Ba2PuRuO6 (Fm-3m) was studied in r2SCAN meta-GGA, where its Ru–O nearest-neighbor distance equals 2.00 angstrom, its Pu–O nearest-neighbor distance equals 2.18 angstrom and its Ba–O nearest-neighbor distance equals 2.96 angstrom.
Within r2SCAN meta-GGA, the (110) surface of TaMo3 (P4/nmm) is found to have a work function φ of 4.6 eV.
Within r2SCAN meta-GGA, Ta2Ni5 (Ibam) is found to have a nearest-neighbour Ni–Ni distance of 2.39 angstrom and a Ta–Ni nearest-neighbor distance of 2.54 angstrom.
GeSY₂ (I4₁/amd) was studied in r2SCAN meta-GGA, where its yttrium 4d density of states at the Fermi energy per eV per yttrium atom equals 0.15, its germanium 4s density of states at the Fermi energy per eV per germanium atom equals 0.001, its germanium 4p density of states at the Fermi energy per eV per germanium atom equals 0.19 and its sulfur 3p density of states at the Fermi energy per eV per sulfur atom equals 0.031.
Within r2SCAN meta-GGA, CaRh₅Sb₂ (Immm) is found to have an elastic constant C11 of 162 GPa, an elastic constant C12 of 108 GPa, an elastic constant C13 of 112 GPa, an elastic constant C22 of 257 GPa, an elastic constant C23 of 139 GPa and an elastic constant C33 of 190 GPa.
Within r2SCAN meta-GGA, Ga₄La₂NiPd₃ (P4̄m2) is found to have a principal component of the electric field gradient at the lanthanum site of -2.00 ×10²¹ V/m², a quadrupole asymmetry parameter for lanthanum of 0.96, a La NQCC (absolute value) of 9.98 MHz, a highest ν_NQR(La) of 1.93 MHz, a principal component of the electric field gradient at the nickel site of 1.85 ×10²¹ V/m² and a quadrupole asymmetry parameter for nickel of 0.00.
Within revPBE, Ag (silver) (Fm3̄m) is found to have an effective isotropic shear modulus μ of 24.6 GPa, a polycrystalline elastic modulus E of 67.0 GPa, a ν_iso of 0.359, an elastic stiffness c11 of 96.9 GPa, an elastic stiffness c12 of 70.0 GPa and an elastic stiffness c13 of 70.0 GPa. In experiments on Ag (Fm-3m), the shear modulus is 29 GPa (polycrystal, cast block, average over directions, torsion), the Young's modulus is 83 GPa (polycrystal, annealed, commercial purity), the Poisson's ratio is 0.37 (polycrystal, 295 K), the C11 is 124 GPa (fcc, 298 K) and the C12 is 93 GPa (single crystal, 300 K).
Within r2SCAN meta-GGA, TiGaAl (I41/amd) is found to have an imaginary part of the interband dielectric function at 3 eV of 12 and an imaginary part of the interband dielectric function at 5 eV of 19.
Within HSE06 hybrid DFT, a (100)-oriented film of Ca₂InIr₂ (about 10 Å thick (on the ordered crystal's own axes), with Sr for the outermost Ca) is found to have a density of states within about 0.2 eV of the Fermi energy of 0.367 states/eV per atom.
Cl₆InRbTl (P312) was studied in r2SCAN+rVV10, where its magnitude of the spin contribution to the thallium magnetic moment in the presence of SOC equals 0.29 μB.
Within r2SCAN+rVV10, AlCsSi (P4/nmm) is found to have a real part ε_1 of the complex permittivity for 633 nm light of 14 and an imaginary dielectric function ε_2(633 nm) of 5.5.
Within r2SCAN with HSE06 band edges, Fᵢ in CsF₂H₄N (Pnma) is found to have an unpaired-electron count n_unp at a net charge of +1 of 0.00, an unpaired-electron count n_unp at a net charge of 0 of 1 and an unpaired-electron count n_unp at a net charge of -1 of 0.00.